First-principles data

Calculations on ordered ZnTe0.5Se0.5 (Cm, No. 8) (at 600 K) with r²SCAN+rVV10 yield a median mean free path of heat carriers of 54 nm, a median group velocity of heat-carrying phonons of 2.1 km/s and a median phonon lifetime (heat-carrying modes) of 23 ps.

With DFT-PBEsol, we obtain for Rh3Cu (P4/mmm, No. 123) an electrical resistivity at 300 K of 6 μΩ cm.

Calculations on BaZnAsF (P4/nmm, No. 129) with HSE06+SOC yield a relaxation-time-normalized electrical conductivity of the undoped crystal parallel to the a axis at 600 K of 0.0014 ×10¹⁸ per Ω m s, a relaxation-time-normalized electrical conductivity of the undoped crystal parallel to the a axis at 900 K of 0.046 ×10¹⁸ per Ω m s, a σc/τ (undoped, 600 K) of 4.9e-05 ×10¹⁸ per Ω m s and a σc/τ (undoped, 900 K) of 0.0013 ×10¹⁸ per Ω m s.

Calculations on Mn3Si (Pm-3n) (at 8 GPa) with SevenNet-0 (machine-learned potential) yield a volume per atom of 11 Å³ per atom. As measured, Mn3Si (Fm-3m) at ambient pressure has a volume of 11.67 Å³/atom (diffraction).

Calculations on MoNi12Sb3 (P4/mmm, No. 123) with r²SCAN+SOC yield a magnetization due to electron spin of 0.15 T.

Calculations on I-43m Ca4Al6O13(100) on Pm-3m BaSnO3(100) with r²SCAN+rVV10 with HSE06 band edges yield a valence-band offset (Ca4Al6O13 minus BaSnO3) of -0.348 eV and a conduction-band offset (Ca4Al6O13 minus BaSnO3) of 2.66 eV.

With r²SCAN+rVV10, we obtain for glassy Si29.8Sr2.8Al2.1O65.4 (remark: a learned potential made the glass; the cells have voids; this method failed its lab check; its conductivities tend to be low) a thermal conductivity at room temperature from Allen-Feldman theory of 0.906 W m⁻¹ K⁻¹ and a thermal diffusivity (300 K) of 0.513 mm²/s.

Calculations on Ni9O10 (P-1, No. 2) with r²SCAN+U yield a shear modulus G of 97.8 GPa, an elastic modulus of 250 GPa, a Poisson's ratio of 0.28, a density of 6.39 g/cm³, an incompressibility K of 188 GPa and an elastic anisotropy (universal index) of 0.13.

With r²SCAN with HSE06 band edges, we obtain for Mg_Al in MgAl2TiO6 (R3, No. 146) (site 3a at 0 0 0.71, in the growth that favours it most) (remark: further charges may be stable) a ΔEf(q = 0) with the Fermi energy at the VBM of 1.74 eV and a ΔEf(q = -1) with the Fermi energy at the VBM of 2.99 eV.

Calculations on Pm on Cd's site in MgCdTe2 (R3m) (in the growth that favours it most) with r²SCAN+rVV10 with HSE06 band edges (remark: further charges may be stable) yield a ΔEf(q = +1) with the Fermi energy at the VBM of 0.11 eV, a ΔEf(q = -1) with the Fermi energy at the VBM of 4.41 eV and a ΔEf(q = -2) with the Fermi energy at the VBM of 7.38 eV.

With DFT-HSE06, we obtain for a nanosheet of vanadium(III) chloride (remark: doubtful: the cells may be in different spin or electronic states, so their differences needn't come from the stated change) a calculated E_gap of 2.6 eV.

With DFT-r2SCAN, we obtain for ScAuIn2 (P4/mmm, No. 123) a reflectance (λ = 450 nm) of 56 %, a reflectance (λ = 550 nm) of 63 %, a reflectance (λ = 633 nm) of 62 % and a reflectance (λ = 650 nm) of 62 %.

With r²SCAN and r²SCAN+rVV10, we obtain for ordered Ba0.25Sr0.75S (Cmmm, No. 65) a highest polar longitudinal optical phonon frequency of 286 cm⁻¹.

Calculations on CuSc3O5 (P21/m, No. 11) with DFT-r2SCAN yield a heat of formation of -3.2 eV atom⁻¹.

Calculations on Na4K2I5Cl (C2/m, No. 12) with DFT-PBEsol yield a directionally averaged hole effective mass (harmonic mean) of 0.899 m0.

Calculations on titanium diboride (P6/mmm, No. 191) (on the lattice of CrB2) with LAK yield a calculated E_gap of 0.0 eV. Measurements on unstrained TiB2 (P6/mmm) find a band gap of 0 eV (a metal, no gap).

Calculations on AgFe(SeO3)2 (Pna21, No. 33) with r²SCAN+U yield a formation energy relative to the convex hull of 0.0 meV/atom and a density of 4.91 g/cm³.

With DFT-r2SCAN, we obtain for the 193Ir Mössbauer spectrum of Na2SrIrO4 (I-4m2) an isomer shift (IS) at the Ir site relative to Ir metal of 1.96 mm/s.

With DFT-r2SCAN, we obtain for DyFe2B2 (I4/mmm, No. 139) a bulk elastic modulus of 144 GPa.

With r²SCAN+U, we obtain for RbNp(SO4)2 (P21/c, No. 14) a magnetisation μ0M of 0.27 T.

With r²SCAN+SOC, we obtain for Ni9Ga2Ge (P4/mmm, No. 123) a magnetic anisotropy ΔE of -0.0005 meV per magnetic atom and a magnetization due to electron spin of 0.20 T.

With DFT-r2SCAN, we obtain for Sr3Mg7Au4 (C2/m) a ratio of absorption cross-section to particle volume for a small sphere suspended in water at wavelengths of 400 to 700 nm of 27 μm²/μm³ and a ratio of absorption cross-section to particle volume for a small sphere suspended in water at wavelengths of 700 to 1350 nm of 3.4 μm²/μm³.

With DFT-r2SCAN, we obtain for a (101)-oriented surface of AuGaSe2 (I-42m, No. 121) (15.4 Å film) a surface energy γ of 0.3 J/m².

With DFT-HSE06, we obtain for N 1s in Ta4CN3 (Pm-3m, No. 221) a Fermi-level-referenced binding energy (BE) of 398.01 eV.